{"compound": "Rb₃Bi₂SbTe₆", "space_group": "C2/m, No. 12", "method": "r2SCAN+rVV10", "calculated Eg^dir (with SOC) [eV]": 0.80}
{"compound": "BaCd(SeO₃)₂", "space_group": "Pnma, No. 62", "method": "r2SCAN shifted to the HSE06 gap", "n (E ∥ a, λ = 589 nm)": 1.89, "refractive index along the b axis at 589 nm": 1.92, "index of refraction along c at a wavelength of 589 nm": 1.87}
{"compound": "BaSb₂Se₄", "space_group": "P2₁/c, No. 14", "method": "r2SCAN+rVV10", "atomic volume [Å³/atom]": 29.6, "lab value": "volume = 29.31 Å³/atom (diffraction)"}
{"compound": "HBO2", "space_group": "P21/c", "method": "HSE06", "calculated Eg^dir [eV]": 8.55, "calculated SOC-corrected band gap [eV]": 8.53}
{"compound": "Sr₃ZrAl₂O₉", "space_group": "P3̄m1, No. 164", "system": "Zn-on-Al substitution, 1 out of 4", "method": "r2SCAN+SOC", "density of states N(E) averaged over approximately EF ± 0.4 eV [states/eV per atom]": 0.634}
{"compound": "Fm3̄m MgO(100) grown on I4̄3m Li₃NbO₄(100)", "method": "r2SCAN+rVV10", "separation work [J/m^2]": 2.04, "shortest nearest-neighbour distance across the interface [Å]": 2.01, "interfacial dipole energy [eV]": -0.31}
{"compound": "ZnSnBi₂", "space_group": "I4̄2d, No. 122", "system": "In-on-Sn substitution, 1 out of 8", "method": "r2SCAN", "a-axis lattice constant [Å]": 6.492, "c lattice constant [Å]": 13.13, "⟨d⟩ from the doped site to its 4 NNs [Å]": 2.905, "volume change per atom [%]": -0.377}
{"compound": "Na2Cu5Si4O14", "space_group": "P-1", "method": "r2SCAN+U", "distance to the convex hull [meV atom⁻¹]": 13, "calculated density [g/cc]": 3.94}